Simulation summary

strontium zinc gallium phosphide (SrZnGaP2) [R-3m, #166] by r2SCAN => average electron effective mass 0.37 m_0
ordered AlP0.5As0.5 [P3m1, #156], (11-20)-plane biaxial strain: +2.4%, cell clamped out of plane by PBEsol => average electron effective mass 0.32 m_0
indium aluminum gallium oxide (In4Al3GaO12) [R3, #146] by PBE => average electron effective mass 0.24 m_0
calcite-type scandium orthoborate [R-3c, #167], at a pressure of 1.5 GPa by PBEsol => average electron effective mass 1.40 m_0
scheelite-type zirconium orthogermanate by SCAN => average electron effective mass 0.90 m_0
sodium lithium antimonide (NaLi2Sb) [Fm-3m, #225] by PBEsol => average electron effective mass 0.26 m_0
HfPI [Pmmn, #59] by r2SCAN => average electron effective mass 0.68 m_0
potassium lithium niobium oxide (KLiNb2O6) [R32, #155], at a pressure of 16 GPa by LDA => average electron effective mass 0.49 m_0
AlBN2 [R3m, #160] by PBEsol => average electron effective mass 0.40 m_0
rock-salt rubidium iodide [Fm-3m, #225], at a pressure of 1 GPa by PBE => average electron effective mass 0.32 m_0 [experiment: RbI (Fm-3m) at ambient pressure: electron mass = 0.365 mₑ (the bare band mass, the polaron's being 0.72)]
intermetallic NaLi2Bi [Fm-3m, #225] by LDA => average electron effective mass 0.25 m_0
cristobalite-like GeSe2 [I-42d] by rSCAN => average electron effective mass 0.71 m_0